DFT results

BaTe2 (barium ditelluride) in I4/mcm was studied in HSE06 with spin–orbit coupling, where its undoped Seebeck coefficient (600 K) equals 13 μV/K and its undoped Seebeck coefficient (900 K) equals 9 μV/K. Within r2SCAN with spin–orbit coupling, holes in LiTbGe in P-62m (remark: The undoped crystal's own electrons and holes change the coefficient by 10 μV/K or more up to 10²⁰ per cm³ at 300 K, up to 10²⁰ at 600 K and up to 10²¹ at 900 K, and the second set's often at heavier doping and lower temperature too. Those values, of which some even have their sign reversed, hang on the overlap, and on giving electrons and holes the same relaxation time. r2SCAN can close a real gap. In the DFT code and without spin-orbit coupling, HSE06 gives these bands no gap) is found to have a Seebeck coefficient at 900 K (doping 1e+18 per cm³) of -28 μV/K, a Seebeck coefficient at 900 K (doping 1e+19 per cm³) of -25 μV/K, a Seebeck coefficient at 900 K (doping 1e+20 per cm³) of 4 μV/K and a Seebeck coefficient at 900 K (doping 1e+21 per cm³) of 100 μV/K. Within HSE06 hybrid DFT, Cs2HfMo3O12 in C2/c is found to have a computed least direct gap of 5.31 eV, a computed band gap with spin-orbit coupling of 5.27 eV and a computed least direct gap with spin-orbit coupling of 5.30 eV. Within r2SCAN meta-GGA, Zr6Pd5Au in C2/m is found to have a unscreened plasma energy of free electrons of 4.30 eV, a least unscreened plasma energy over polarisations of 2.85 eV, a lowest plasmon of 12.36 eV, a plasmonic quality −ε1/ε2 at 633 nm of 0.65, a sunlight absorbed by an opaque piece of 36 % and a daylight through a 10 nm film of 37 %. TiSn2O4 in P4_2/mbc was studied in HSE06 hybrid DFT, where its computed least direct gap equals 1.95 eV and its computed band gap with spin-orbit coupling equals 1.91 eV. As measured, it has a band gap of 1.5 eV (powder, surface photovoltage spectroscopy) and an optical gap of 1.5 eV (roughly, the onset of the photovoltage, at an unstated temperature, by surface photovoltage spectroscopy, on a powder). ε-GaSe(0001)/AgScSe2(10-10) was studied in r2SCAN+rVV10 with HSE06 band edges, where its valence offset (film less substrate) equals 0.145 eV and its conduction offset (film less substrate) equals 0.575 eV. BiGaO2S in P4mm was studied in GGA-PBEsol, where its bulk modulus equals 106 GPa. CuAgHgSnS4 in I-4 (+2.25% biaxial strain in the (001) plane) was studied in PET-MAD-S 1.6 (machine-learned potential), where its energy relative to the unstrained cell equals 3.646 meV/atom and its mean in-plane stress, positive in tension equals 1.130 GPa. Within r2SCAN meta-GGA, V3W2Cr in Cmmm is found to have a Neel temperature of 417 K, a mean field temperature of 724 K, a Curie Weiss temperature of -812 K, a magnon bandwidth of 571 meV, a fastest magnon speed of 120 km/s and a slowest magnon speed of 58 km/s. Within r2SCAN meta-GGA, SrGdFe4C4 in P4/mmm is found to have a volume of 12.1 Å³/atom. Nb5ZnSb2 in I4/mcm was studied in r2SCAN meta-GGA, where its mean energy of a set of vacancies equals 1.42 eV. Within HSE06 hybrid DFT, Al2SSe2 in Cc (+0.5% [001] uniaxial strain) is found to have a lattice constant a of 11.70 Å, a lattice constant b of 6.640 Å, a lattice constant c of 7.388 Å, a density of 3.309 g/cm³, a mean distance to the nearest neighbour of 2.279 Å and a shortest distance from Al to its first shell of neighbours of 2.181 Å. NbNiSn in F-43m was studied in r2SCAN meta-GGA, where its nearest neighbours (Nb–Ni) equals 2.59 Å and its nearest neighbours (Ni–Sn) equals 2.59 Å. Within HSE06 hybrid DFT, Pb2In3Cl7 in Cmc2_1 is found to have a computed band gap of 3.36 eV. Co21Ge2B6 in Fm-3m was studied in r2SCAN meta-GGA, where its field gradient Vzz (Ge) equals 0.00 ×10²¹ V/m², its field gradient Vzz (B) equals 0.38 ×10²¹ V/m², its field gradient's asymmetry (B) equals 0.00, its quadrupole coupling size (B) equals 0.374 MHz and its highest NQR line (B) equals 0.187 MHz. Sc4CPS2 in P2/m was studied in r2SCAN meta-GGA, where its field gradient Vzz (C) equals -0.11 ×10²¹ V/m², its field gradient's asymmetry (C) equals 0.98, its field gradient Vzz (P) equals -0.42 ×10²¹ V/m² and its field gradient's asymmetry (P) equals 0.85. LiBrO4·3H2O in P63mc was studied in r2SCAN+rVV10, where its bulk over shear modulus equals 1.73, its longitudinal sound speed equals 4.40 km/s, its transverse sound speed equals 2.52 km/s, its mean sound speed equals 2.80 km/s, its Debye temperature equals 398 K and its minimum lattice thermal conductivity equals 1.2 W/(m K). BaMg9Al2 in I4_1/amd was studied in r2SCAN meta-GGA, where its quadrupole coupling size (Al) equals 3.72 MHz and its highest NQR line (Al) equals 1.06 MHz. Within SevenNet-0 (machine-learned potential), Rb2BaIrO4 in P-4m2 is found to have a volume of 19.9 Å³/atom. Within r2SCAN meta-GGA, Ti8TaNb2 in C2/m is found to have a magnetisation of 0.15 T and a spin polarisation at Fermi level of 10 %. ThAuSi in P-6m2 was studied in r2SCAN meta-GGA, where its volume equals 22.3 Å³/atom. Measurements on it find a volume of 21.81 Å³/atom (diffraction). Within r2SCAN meta-GGA, a neutral interstitial boron atom (B_i) in HfTi2AlN in Cmcm (relative to the pure elements, supercell of 30 atoms) is found to have a formation energy of 0.73 eV. Within r2SCAN+rVV10, La3As2Se in Immm is found to have a reflectance (450 nm) of 28 %, a reflectance (550 nm) of 30 %, a reflectance (633 nm) of 28 % and a reflectance (650 nm) of 27 %. Within r2SCAN+rVV10, LaY2ScS6 in R3 is found to have a shear modulus of 25.3 GPa, a Young's modulus of 67.9 GPa, a Poisson ratio of 0.34, a density of 3.68 g/cm³, a hydrostatic bulk modulus of 71.3 GPa and a universal anisotropy index of 0.28.